DFT results

formula	space group	case	method	result	measured
Mn2CoSn	F-43m	-	DFT-r2SCAN	theoretical band-gap energy 0.0 eV	-
kotulskite (PdTe)	-	under biaxial strain of +1.5% in the (0001) plane, other dimensions fixed	DFT-PBEsol	electron-phonon resistivity at 300 K 23 μΩ·cm	unstrained PdTe (NiAs-type hexagonal, P63/mmc): resistivity = 61.7 μΩ cm (single crystal, 300 K, four-probe resistivity)
niggliite (PtSn)	-	-1.2% biaxial strain parallel to (0001)	DFT-PBEsol	phonon-limited in-plane resistivity ρ_ab at 300 K 6.213 μΩ·cm; phonon-limited resistivity along the c axis at 300 K 13.58 μΩ·cm; electron-phonon coupling strength λ 0.347; electron MFP at 300 K 14.30 nm	-
orthorhombic Bi2ClCsF6	Pnnm, #58	-	r2SCAN+rVV10	average volume per atom 19 A^3/atom	-